First-principles data

Calculations on KNi2S3 (P-3m1) with r²SCAN, of the electrons alone, at long wavelengths yield a double refraction of 1.743. Calculations on AcBi2NiReO9 (P21) with r²SCAN+U (remark: the magnetic order is undecided) yield a largest site-resolved magnetic moment of 1.64 Bohr magnetons, a volume magnetization μ_0M of 0.12 T and an energy by which FM order is favored over the best competing order of 0.0 meV per magnetic atom. With r²SCAN+U, we obtain for Sm2MnMoO6 (P21/c) an average volume per atom of 12.6 Å³/atom. With HSE (33% exact exchange) defect energies in mass action, we obtain for GaSb grown in a hydrogen ambient (10^−1 bar, 700 °C, anion share 1) with Be at a doping level of 10^19.8 cm⁻³ and given a post-growth anneal at 400 °C a log₁₀(p/cm⁻³) of 19.80, a log10 of the solid solubility limit in atoms/cm³ of 20.14 and a dopant supersaturation of -0.167 eV. With DFT-r2SCAN, we obtain for hydrogen in an interstitial position in Os₄AlSi₃ (I4/mmm) an interstitial hydrogen binding energy of -1.20 eV, an effective volume of one added hydrogen atom of 4.4 Å^3 and a M_tot(host cell + one H atom) − M_tot(host cell) of 0.00 Bohr magnetons. With mBJ, we obtain for BeTe (F-43m) a harmonic mean of the directional hole effective masses of 0.325 m0. With GFN1-xTB (tight binding), we obtain for zinc-blende InP (F-43m) (-2.25% uniaxial strain along [001]) an average volume per atom of 26.5 Å³/atom. When unstrained InP (F-43m) is measured, the volume is 25.03 Å³/atom (diffraction). With PET-MAD-S 1.6 (machine-learned potential), we obtain for niccolite (NiAs) (at 5 GPa) an average volume per atom of 13.6 Å³/atom. When NiAs (P63/mmc) at ambient pressure is measured, the volume is 14.07 Å³/atom (diffraction). Calculations on AlCu (P4/mmm) (-1% biaxial strain in the (110) plane) with DFT-r2SCAN yield an average volume per atom of 12.8 Å³/atom. In experiments on unstrained AlCu (C2/m), the volume is 14.03 Å³/atom (diffraction). With r²SCAN+rVV10, we obtain for TiSnO4 (C2/m) an average volume per atom of 12.5 Å³/atom. With r²SCAN+U, we obtain for RbPdCrF₆ (P4₂/mmc) a calculated density of 4.31 g/cm3. Calculations on MgCN2 (R-3m) with DFT (LDA) yield an effective mass of electrons of 0.88 m0. With PBEsol+U, we obtain for ZnSiN₂ (P3m1) a harmonic mean of the directional hole effective masses of 0.720 m0. Calculations on Na₂Sr(CO₃)₂ (R3) with DFT-r2SCAN yield a formation energy from the elements of -2.09 eV atom⁻¹. With DFT-r2SCAN, we obtain for Re3Pd (P63/mmc) (no spin) a calculated density of 18.96 g/cm3, an energy of cohesion of 6.74 eV atom⁻¹ and a total density of states (TDOS) at E_F of 0.347 per eV per atom. With HSE06 with spin-orbit coupling, we obtain for PtGeS (Pca2₁) an E_g,dir − E_g (HSE06+SOC) of 0.54 eV and a HSE06 band gap reduction due to spin-orbit coupling of -0.01 eV. With PBE+D3, we obtain for Ga₂AlP₃ (P3m1) a formation energy from the elements of -0.55 eV atom⁻¹. Calculations on L12 Ni₃Si (at 1.5 GPa) with DFT-r2SCAN (remark: doubtful) yield a λ_e-ph of 0.123 and an electronic mean free path ℓ at 300 K of 9.398 nm. With DFT-PBEsol, we obtain for hexagonal ReB2 (P63/mmc) (at 8 GPa) a lattice parameter a of 2.868 angstrom, a c-axis length of 7.410 angstrom, a calculated density of 13.08 g/cm3, a mean nearest-neighbour distance of 1.939 angstrom, a shortest Re nearest-neighbour distance of 2.210 angstrom and a longest Re–neighbour distance in the first coordination sphere of 2.231 angstrom. Measurements on ReB2 (P63/mmc) at ambient pressure find a density of 12.669 g/cm³ (X-ray). Measurements on ReB2 (hexagonal ReB2, P63/mmc) at ambient pressure find a = 2.899 Å (synchrotron powder XRD). With rev-vdW-DF2, we obtain for InTaN₂F₂ (P4̄m2) a harmonic mean of the directional hole effective masses of 0.555 m0. Calculations on KNbO₂ (P6₃/mmc) with DFT-PBEsol yield an effective mass of electrons of 0.65 m0. Calculations on NaAlI₄ (P4̄2c) with DFT-PBE yield a computed smallest direct gap of 3.78 eV. Calculations on HfPtSi (F4̄3m) (-0.75% biaxial strain in the (111) plane) with PBEsol on HSE06 bands+SOC yield a direction-averaged μ_e at 300 K of 57.14 cm2/V·s, a mean electron mobility in the plane of strain at 300 K of 55.26 cm2/V·s, an out-of-plane electron mobility at 300 K under in-plane strain of 60.90 cm2/V·s, an orientation-averaged mobility of holes at 300 K of 168.9 cm2/V·s, a mean in-plane hole mobility at 300 K (plane of strain) of 205.9 cm2/V·s and a p-type carrier mobility at 300 K, perpendicular to the plane of applied strain of 95.10 cm2/V·s. With r²SCANh, we obtain for cubic CoO (Fm3̄m) a largest site-resolved magnetic moment of 2.58 Bohr magnetons, a volume magnetization μ_0M of 0.00 T and an energy by which FM order is favored over the best competing order of -77 meV per magnetic atom. Experiment gives it an ordered moment of 3.8 μB (for Co, bulk).